Calculated properties

CaLiP7 (space group P2_12_12_1) / r2SCANh / calculated lowest direct bandgap: 2.61 eV / density ρ: 2.02 g cm⁻³ / formation energy ΔEcp relative to the most competing phases: 57 meV per atom
Tl3RbS4 (space group P4/mcc) / HSE06 / calculated lowest direct bandgap: 2.35 eV
Cs2PbO3 (space group Cmcm) / r2SCAN / calculated lowest direct bandgap: 2.05 eV
Rb2VCl4 (space group I4/mmm) / r2SCAN+rVV10 / calculated lowest direct bandgap: 2.21 eV
4H-tin disulfide / r2SCAN+rVV10 / calculated lowest direct bandgap: 1.85 eV [experiment: SnS2 (P-3m1): smallest direct gap 2.88 eV (optical measurement)]
CaZnOS (space group R3m) / r2SCANh / calculated lowest direct bandgap: 3.70 eV / density ρ: 3.61 g cm⁻³ [experiment: CaZnOS (P63mc): optical gap 4.5 eV (the peak of the host exciton's band, not its onset, at 10 K, by luminescence excitation spectroscopy, on a powder); CaZnOS (hexagonal, P63mc): density 3.66 g/cm³ (calculated from lattice parameters)]
Mg2NaPBr2 (space group P-3m1) / r2SCAN+rVV10 / calculated lowest direct bandgap: 3.10 eV
Bi2Au3K2Cs (space group R-3m) / HSE06 / calculated lowest direct bandgap: 1.39 eV
dibromine monoxide (Br2O) (space group I4_1/amd) / HSE06 / calculated lowest direct bandgap: 1.73 eV
CuLuO2 (space group R-3m) / HSE06 / calculated lowest direct bandgap: 4.08 eV
lithium metaborate (LiBO2) (space group P-4m2) / r2SCAN / calculated lowest direct bandgap: 7.28 eV [experiment: LiBO2 (P21/c): optical gap 7.56 eV (vacuum-UV transmission cutoff)]
Na2ZrO6H6 (space group P-3) / r2SCAN+rVV10 / calculated lowest direct bandgap: 5.68 eV
CaGeOTeS (space group P2_12_12_1) / HSE06+D3 / calculated lowest direct bandgap: 2.92 eV / density ρ: 4.38 g cm⁻³ / formation energy ΔEcp relative to the most competing phases: 110 meV per atom
Rb3SbO2Cl4 (space group P4/mbm) / HSE06 / calculated lowest direct bandgap: 3.08 eV
fergusonite lutetium niobate / HSE06 / calculated lowest direct bandgap: 5.32 eV
MnCoK2F6 (space group Fm-3m) / HSE06 / calculated lowest direct bandgap: 4.84 eV
molybdenum sulfide selenide (MoSeS) (space group P-6m2) / HSE06+D3 / calculated lowest direct bandgap: 1.36 eV / density ρ: 6.48 g cm⁻³ / formation energy ΔEcp relative to the most competing phases: 12 meV per atom
NbAu3Te4 (space group Fmm2) / HSE06 / calculated lowest direct bandgap: 1.33 eV
H6Si2O (space group P2_1) / r2SCAN+D4 / calculated lowest direct bandgap: 5.63 eV
KBeBr3 (space group Immm) / HSE06 / calculated lowest direct bandgap: 5.49 eV
SrGeB2Se6 (space group P32) / PBEsol / calculated lowest direct bandgap: 1.45 eV
potassium bismuth sulfide (KBiS2) (space group C2/c) / HSE06 / calculated lowest direct bandgap: 2.24 eV [experiment: KBiS2 (alloy, Fm-3m): band gap 1.23 eV (diffuse reflectance)]
PaO5I (space group P2_12_12_1) / HSE06 / calculated lowest direct bandgap: 4.27 eV / bandgap calculated with spin–orbit coupling (SOC): 3.96 eV
α-PbO2-type magnesium fluoride / HSE06 / calculated lowest direct bandgap: 9.66 eV [experiment: MgF2 (P42/mnm): band gap 12.2 eV]